Calculated properties

With HSE06, with the vacuum from r²SCAN+rVV10, we obtain for a (001) slab of UO₂(SeO₄) (uranyl selenate) (P2₁/c, #14) a surface ionization potential from the HSE06 hybrid functional of 9.76 eV and a HSE06 electron affinity of the most stable surface of 5.17 eV. Calculations on InAl2P2Sb (I-4m2) with PBEsol (remark: doubtful) yield an ε(0) of 12.9. With r²SCAN+D3(BJ), we obtain for N replacing O in portlandite (CaH₂O₂) (1 of 12 replaced) a net μ_spin per cell of 1 Bohr magnetons. Calculations on K2TcBr6 (Fm-3m) with r²SCAN+rVV10 yield a V/N of 30.2 Å^3/atom. Calculations on CsCl-type CuSc with PBEsol yield an electron-phonon resistivity at 300 K of 21.4 μΩ·cm. Calculations on Cs2LiPO4 (Cmc21) with r²SCAN yield a r2SCAN electronic dielectric constant of 2.65. Calculations on Cu2RhPt (I4/mmm) with PBEsol yield a lowest zone-center optical phonon frequency (negative if imaginary) of 111.9 cm-1. With PBEsol+DMFT at 600 K, we obtain for LiNiO₂ (lithium nickelate) (Pmmn, #59) (double counting: following, kelvin: 600) a share of the density of states projected onto magnetic ions at the poorer edge of that gap of 0.0 %. Calculations on K3Cu3MnF12 (C2/c) with HSE06 yield a calculated direct gap Eg^dir of 3.82 eV and a ρ of 3.66 g/cc. Calculations on LuCoBeSi (Cmcm) with r²SCAN yield a magnetization M of 0.00 μ_B/atom. Calculations on δ′-niobium mononitride (+2% isotropic strain within the (0001) plane) with SevenNet-0 (machine-learned potential) yield a V/N of 11.1 Å^3/atom. Experiment gives unstrained NbN (P63/mmc) a volume of 10.55 Å³/atom (diffraction). With r²SCAN, we obtain for BaLi₂F₄ (I422, #97) a calculated band gap Eg of 7.36 eV. Calculations on MgAgSb (F-43m) with PET-OMAD-S (machine-learned potential) yield a Voigt–Reuss–Hill shear modulus of 15.27 GPa, a Young's modulus (Voigt–Reuss–Hill average) of 42.32 GPa, a single-crystal elastic constant C11 of 69.17 GPa, a single-crystal elastic constant C12 of 58.21 GPa, a single-crystal elastic constant C44 of 29.38 GPa and a maximum zone-centre vibrational frequency of the computational cell of 194.4 cm-1. When MgAgSb (I-4c2) is measured, the Young's modulus is 55 GPa (polycrystal, nanostructure, indentation). Calculations on rock-salt NbC (Fm-3m) (at 6 GPa) with r²SCAN yield a DOS near EF (about ±0.2 eV) of 0.338 states/eV per atom and a mean Fermi velocity ⟨vF⟩ of 8.728 10⁵ m/s. With HSE06, we obtain for LiTmO₂ (lithium thulium oxide) (I4₁/amd, #141) (remark: 4f levels left out) a calculated band gap Eg of 6.18 eV. Calculations on C15 V₂Ta with r²SCAN (remark: without LO-TO splitting) yield a maximum zone-center phonon frequency (no LO-TO splitting) of 355 cm-1. With HSE06, we obtain for ScHF₄ (C2/m, #12) a calculated direct gap Eg^dir of 9.27 eV. Calculations on TiCoBe2 (I4/mmm) with r²SCAN yield a highest magnetic moment on any atom of 1.06 Bohr magnetons, a magnetization of 0.00 T, an absolute spin polarisation at the Fermi level of 0.0 % and an energy of the lowest non-ferromagnetic order relative to the ferromagnetic state of -37 meV per magnetic atom. Calculations on zinc-blende SiGe (F4̄3m, #216) with PBEsol yield a K0 of 81 GPa. Calculations on ScLiRb₂Cl₆ (Fm3̄m, #225) with r²SCAN+rVV10 yield a formation energy of -2.43 eV atom⁻¹. Calculations on AuCu3-type In₃Y (Pm3̄m, #221) (pressure: 6 GPa) with r²SCAN yield an e-ph coupling constant of 0.419 and a mean free path le of conduction electrons at 300 K of 11.72 nm. Calculations on YCu (Pm3̄m, #221) with PBE yield a single-crystal elastic constant C44 of 36.20 GPa, a direction-averaged ωp of 5.042 eV, a directionally averaged resistivity–mean free path product of 11.64 10⁻¹⁶ Ω m², a νH of 0.293, a longitudinal acoustic velocity (polycrystalline average) of 4.378 km/s and a polycrystalline transverse sound velocity of 2.370 km/s. As measured, YCu (Pm-3m) has a C44 of 32.3 GPa (300 K, experiment quoted from Morris et al. 2004) and a Poisson's ratio of 0.3 (from measured elastic constants). With r²SCAN+rVV10, we obtain for TlCsTe₂ (I4/mcm, #140) a K0 of 18 GPa. With VASP (PBEsol), we obtain for InAs:Be ([Be] = 10^20.18 cm⁻³, growth temperature 900 °C, anion share 0.6) a log10 of the free hole concentration p in cm⁻³ of 20.18, an acceptor ionisation energy of 0.0147 eV and a solute supersaturation Δμ of -0.0194 eV. Calculations on B2O2NH (Cc) with HSE06 yield a formation energy of -1.73 eV atom⁻¹. With rev-vdW-DF2, we obtain for InRhCl6 (P312) a ρ of 3.60 g/cc and an energy above the convex hull of competing phases of -2 meV atom⁻¹. With r²SCAN+U, we obtain for U₅Ce₂O₁₃ (P1, #1) a highest magnetic moment on any atom of 1.69 Bohr magnetons, a magnetization of 0.47 T and an energy of the lowest non-ferromagnetic order relative to the ferromagnetic state of 1 meV per magnetic atom. With PBEsol, we obtain for NbTa₃K₄S₁₂ (R3m, #160) a ρ of 4.305 g/cc, a mean nearest-neighbour distance of 2.503 Å, a unit cell dimension a of 13.64 Å, a lattice parameter c of 8.453 Å, an average distance from Nb to its 3 nearest neighbors of 2.279 Å and an average distance from Ta to its 3 nearest neighbors of 2.290 Å. With PBE, we obtain for a 2D sheet of In₂SeS (biaxial strain ε∥ = +1.5%) an average electron effective mass of 0.20 m0. With r²SCAN+rVV10, we obtain for ZrNI (zirconium nitride iodide) (C2/c, #15) a ρ of 5.20 g/cc, an energy above the convex hull of competing phases of -127 meV atom⁻¹ and a cohesive energy of 5.74 eV atom⁻¹. In the lab, ZrNI (FeOCl type, Pmmn) shows a density of 5.31 g/cm³ (X-ray density, X-ray powder diffraction). With r²SCAN, we obtain for Sn₂InRh₂ (P3̄m1, #164) a calculated band gap Eg of 0.00 eV. Calculations on R-manganese(IV) oxide with r²SCAN+U yield a calculated direct gap Eg^dir of 1.85 eV. When MnO2 (β, P42/mnm) is measured, the band gap is 0.26 eV.